Simulation summary

monoclinic C31H19N3 (#9), under 3 GPa pressure / rVV10 / V/N 8.6 A^3/atom [experimental value: C31H19N3 (Cc) at ambient pressure: volume = 10.31 Å³/atom (102 K, diffraction)]
orthorhombic CuRhO3 (#65) / DFT (r2SCAN) / d ln M/d ln V 2.97
monoclinic BaLaInO4 (#14) / DFT (r2SCAN) / static dielectric constant κ 22.3
Po2Bi2S, 2D sheet, 2L, parallel, top-layer Po over bottom-layer Bi / rev-vdW-DF2 / bilayer binding energy 0.307 J/m2